## In$_2$CaP$_2$ (R$\bar{3}$m)
DFT (r2SCAN) results
density: 4.43 g/cm³
energy above competing phases: -65 meV/atom
cohesive energy: 3.51 eV/atom

## Mn$_7$Y$_2$O$_{10}$ (Pm)
r2SCAN+U results
formation energy: -2.41 eV per atom

## O3-RhNaO$_2$
DFT-PBE results
calculated smallest direct gap: 1.420 eV
experiment: band gap 1.8 eV (298 K, UV-vis diffuse reflectance)

## Pt$_3$PdS$_4$ (Cmmm)
r2SCAN+rVV10 results
magnetic moment: 0.00 μB per atom

## AuRbTe (P6$_3$/mmc)
PET-OMAD-S (machine-learned potential) results
bulk modulus: 30 GPa

## TaNb$_3$N$_4$ (P$\bar{6}$m2)
DFT-PBE results
density of states within about 0.2 eV of the Fermi level: 0.192 states/eV per atom

## CsCl-type CsBr (Pm-3m)
rev-vdW-DF2 results
volume: 39.0 Å³ per atom

## AlBN$_2$ (P3m1), -0.75% strain applied along the [1$\bar{1}$00] axis
DFT (r2SCAN) results
electron effective mass: 0.49 electron masses

## Ge$_2$Sb$_2$O$_5$ (P$\bar{3}$m1)
rev-vdW-DF2 results
density of states within about 0.2 eV of the Fermi level: 0.095 states/eV per atom

## alpha-NaFeO2 (R-3m)
r2SCAN+U results
volume: 10.6 Å³ per atom
experiment: NaFeO2 (Pna21): volume 13.60 Å³/atom (diffraction)

## TiCuAl (Cmcm)
DFT (r2SCAN) results
shear modulus: 88 GPa
Young's modulus: 217 GPa

## monoclinic Dy$_2$O$_3$ (C2/m)
hybrid DFT (HSE06) results
remark: 4f levels left out
calculated least direct gap: 5.77 eV
experiment: Dy2O3 (Ia-3): band gap 4.9 eV (optical edge)